DFT results

When TlAg2CuF8 in I-4 is calculated with r2SCAN meta-GGA, the formation energy relative to the convex hull is 72 meV per atom, the energy of cohesion is 3.16 eV atom⁻¹, the D_calc is 6.64 g cm⁻³ and the spin-orbit-corrected formation energy per atom is -1.585 eV atom⁻¹.
When Hg2PuCl8 in No. 2 is calculated with r²SCAN+rVV10, the minimum Hg–Cl interatomic distance is 2.39 Å and the minimum Pu–Cl interatomic distance is 2.57 Å.
We ran r²SCAN+rVV10 on P2Te in No. 12 and found that its shortest P–P bond length is 2.20 Å and its minimum P–Te interatomic distance is 2.53 Å.
We ran r²SCAN+rVV10 on ordered In0.875Al0.125P in No. 216 (temp. 600 K) and found that its Λ_median of heat-carrying phonons is 190 nm, its median vg (heat carriers) is 2.3 km/s and its median phonon lifetime (heat-carrying modes) is 72 ps.
We ran r²SCAN+rVV10 on C12H9N5PtS2 in No. 2 and found that its Bader volume averaged over Pt sites is 21.4 Å3, its Bader volume averaged over C sites is 10.3 Å3, its Bader volume averaged over N sites is 16.2 Å3, its Bader volume averaged over H sites is 5.7 Å3 and its Bader volume averaged over S sites is 25.7 Å3.
When ZrNb2Mo in No. 123 is calculated with r2SCAN meta-GGA, the zirconium electric field gradient (Vzz) is -2.13 ×10²¹ V/m², the asymmetry parameter of the electric field gradient at Zr is 0.00, the unsigned quadrupole coupling constant (QCC) of Zr is 9.06 MHz, the highest nuclear quadrupole resonance frequency of zirconium is 2.72 MHz, the niobium electric field gradient (Vzz) is 2.23 ×10²¹ V/m² and the asymmetry parameter of the electric field gradient at Nb is 0.00.
When S on As's site in AuGeAs in C2 is calculated with HSE06 hybrid DFT, the (+1/0) CTL above the VBM is 0.45 eV and the (+1/0) CTL below the CBM is 0.00 eV.
We ran PET-OMAD-S (machine-learned potential) on a (001)-oriented beryllium diphosphide surface in No. 15 (7.5 Å slab) and found that its surface energy is 1.41 J m-2.
We ran r2SCAN meta-GGA on Ca2Pt2In3Ga in Cm and found that its Pt 5d electron count per atom (filled states) is 9.1, its DOS-weighted average of E − EF over occupied Pt 5d states is -3.41 eV, its In 5s electron count per atom (filled states) is 1.2, its DOS-weighted average of E − EF over occupied In 5s states is -5.79 eV, its In 5p electron count per atom (filled states) is 2.4 and its DOS-weighted average of E − EF over occupied In 5p states is -2.95 eV.
Experiment gives LaFe4Sb12 (Im-3) a longitudinal speed of sound of 4.6 km/s (skutterudite, 298 K, 99% dense), a transverse speed of sound of 2.71 km/s (skutterudite, 298 K, 99% dense) and a Debye temperature of 314 K (polycrystal, calorimetric, relaxation calorimetry). We ran r2SCAN meta-GGA on filled skutterudite LaFe4Sb12 (remark: metallic, and in good metals electrons carry most of the heat) and found that its ratio of bulk to shear moduli (K/G) is 1.15, its longitudinal sound velocity is 4.46 km/s, its transverse sound velocity is 2.83 km/s, its mean sound speed is 3.11 km/s, its θ_Debye is 327 K and its minimum lattice thermal conductivity is 0.70 W/m-K.
When YPdZn4 in F-43m is calculated with r2SCAN meta-GGA, the ε′(633 nm) is -6.1 and the imaginary part of the dielectric constant at a wavelength of 633 nm is 44.
When Fe2Co3Al in No. 65 is calculated with r2SCAN meta-GGA, the μ_0M_s is 1.70 T and the Fermi-level spin polarization is 97 %.
We ran r2SCAN meta-GGA on Y3HfP4 in No. 65 and found that its bulk modulus B is 104 GPa.
We ran r2SCAN meta-GGA on LaFeSi in No. 129 and found that its modulus of elasticity in shear is 31 GPa and its Young's modulus (Y) is 79 GPa.
When Na2HgSiS4 in I-42m is calculated with AM05, the lowest zone-centre optic mode frequency (negative when imaginary) is 38.94 cm^-1.
We ran r2SCAN meta-GGA on SrSiN2 in No. 14 (temp. 600 K) and found that its third- to second-order force ratio F3/F2 in percent at classical thermal displacements is 18, its four-phonon percentage of the total scattering rate of heat-carrying phonons is 19 and its percentage contribution of tunneling to thermal conductivity is 23.
When LiYbSb in Pnma is calculated with r2SCAN meta-GGA, the DOS-weighted average of E − EF over occupied Sb 5p states is -3.00 eV.
When La4PdAl in P21/m is calculated with r2SCAN meta-GGA, the mean Bader charge on lanthanum atoms is 0.84 e, the mean Bader charge on palladium atoms is -1.79 e and the mean Bader charge on aluminum atoms is -1.59 e.
When Ba8Ti3Nb4O24 in P3m1 is calculated with r²SCAN+rVV10, the net spin moment is 0.00 μB per atom.
We ran r2SCAN meta-GGA on Co5Ir in No. 189 and found that its Ir magnetic moment is 0.71 μB.
When NaMn3(HPO4)2(PO4) in C2/c is calculated with r²SCAN+U, the mean Bader charge on sodium atoms is 0.90 e, the mean Bader charge on manganese atoms is 1.61 e, the mean Bader charge on hydrogen atoms is 0.67 e, the mean Bader charge on phosphorus atoms is 3.87 e and the mean Bader charge on oxygen atoms is -1.56 e.
When ordered Zn0.5Cd0.5Se2 in No. 14 (+2.25% [001]/[010] shear strain) is calculated with HSE06 hybrid DFT, the mean nearest-neighbour (NN) spacing is 2.476 Å, the shortest Se nearest-neighbour distance is 2.351 Å and the longest center-to-vertex distance in the Se coordination polyhedron is 2.840 Å.
When Zr6P5 in No. 12 is calculated with r2SCAN meta-GGA, the calculated bandgap is 0.00 eV.
When Cr2TiO8 in No. 12 is calculated with r²SCAN+rVV10, the D_calc is 3.27 g cm⁻³, the energy above the lowest-energy combination of other phases is 0 meV per atom and the energy of cohesion is 5.36 eV atom⁻¹.
We ran r2SCAN meta-GGA on Ba5Au4Zn in P4/mmm and found that its ρλ along the worst axis is 18.6 ×10⁻¹⁶ Ω m².
We ran LMBJ on Li2ZnIn2Se4S in No. 8 and found that its hole eff. mass (directional harmonic avg.) is 0.625 m0.
We ran r2SCAN meta-GGA on ScMo2O7F in No. 13 (temp. 300 K) and found that its frequency below which phonons contribute 50% of κL in 100 nm grains is 103 cm^-1 and its frequency below which phonons contribute 90% of κL in 100 nm grains is 410 cm^-1.
When O on N's site in Mg2GaSbN4 in Pmn21 (site 2a at 0 0.34 0.13) is calculated with HSE06 hybrid DFT (remark: further charges may be stable), the (+1/0) CTL above the VBM is 2.61 eV and the (+1/0) CTL below the CBM is 0.03 eV.
We ran r2SCAN meta-GGA on MgRuP in No. 129 and found that its ε″ (interband, 0.5 eV) is 9.0, its ε″ (interband, 0.75 eV) is 2.5, its ε″ (interband, 1 eV) is 6.8, its ε″ (interband, 1.25 eV) is 11, its ε″ (interband, 1.5 eV) is 11 and its ε″ (interband, 2 eV) is 15.
We ran r2SCAN meta-GGA on K2NiF4-type Ca2SiO4 in I4/mmm (at 600 K) and found that its lattice contribution to the thermal conductivity along a within one grain of size 100 nm is 7.4 W/m-K, its intragranular κ_lat along the b axis (grain size 100 nm) is 7.4 W/m-K and its phonon thermal conductivity in the c direction inside one 100 nm grain is 4.8 W/m-K.
We ran BEEF-vdW, on RPBE's structures on a (100)-oriented Ta8C7 surface in No. 225 (slab: large) and found that its adsorption energy ΔE_O calculated with the BEEF-vdW functional is -1.39 eV.
We ran HSE06 hybrid DFT on GdAg2In in No. 123 (P4/mmm ordering, 67% unlike pairs) and found that its net spin moment is 1.87 μB per atom.